| Compound | Symmetry | Case | Method | Remark | Result | expt. |
|---|---|---|---|---|---|---|
| Bi₂O₂(SeO₄) | Ccce | O self-interstitial | r2SCAN with HSE06 band edges | further charges may be stable | transition level ε(+/2+) measured from the VBM 0.58 eV; transition level ε(+/2+) measured down from the CBM 2.95 eV; transition level ε(0/+) measured from the VBM 0.81 eV; donor ionization energy (0/+) 2.72 eV; transition level ε(2−/0) measured from the VBM 1.95 eV; transition level ε(2−/0) measured down from the CBM 1.58 eV | - |
| Mg₃₀CoCrO₃₂ (magnesium cobalt chromium oxide) | P4/mmm | - | r2SCAN+U | - | main component Vzz of the EFG tensor at Co -1.09 ×10²¹ V/m²; asymmetry parameter of the electric field gradient at Co 0.00; absolute value of the nuclear quadrupole coupling constant of cobalt 11.1 MHz; frequency of the uppermost Co NQR line 2.38 MHz; main component Vzz of the EFG tensor at Cr 1.06 ×10²¹ V/m²; asymmetry parameter of the electric field gradient at Cr 0.00 | - |
| Zn₄OF₆ | P4₂/nmc | - | DFT (r2SCAN) | - | mass density 5.45 g cm⁻³ | - |
| CaSi₂ (calcium silicide) | P6₃mc | - | DFT (r2SCAN) | - | first-neighbor distance r(Si–Si) 2.41 Å; minimum Ca–Si interatomic distance 3.00 Å | - |
| Gd24ScGa7O48 | Cm | - | DFT (r2SCAN) | the magnetic order is undecided | largest atomic magnetic moment 6.87 μ_B; saturation magnetization 0.00 T; energy of the lowest non-ferromagnetic order relative to the ferromagnetic state -3 meV per magnetic atom | - |
| LaCuO₃ (lanthanum copper oxide) | Pnma | - | r2SCAN+U | - | mean atomic volume 12.8 Å^3/atom | LaCuO3 (P4/mmm): volume 11.59 Å³/atom (diffraction) |
| BaSrCoF₆ (barium strontium cobalt fluoride) | P3̄1c | - | r2SCAN+U | - | shear elastic modulus 17.7 GPa; Young's modulus of elasticity 47.9 GPa; Poisson's ratio (μ) 0.35; mass density 4.08 g cm⁻³; bulk modulus (K) 49.0 GPa; universal anisotropic index 2.1 | - |
| Cs₄InBr₅ (cesium indium bromide) | I4 | - | r2SCAN+rVV10 | - | band gap pressure coefficient -97.5 meV/GPa; calculated volume deformation potential of the band gap aV 1.18 eV; calculated change in the smallest direct energy gap per unit volumetric strain 1.00 eV; bulk modulus (K) 12.1 GPa | - |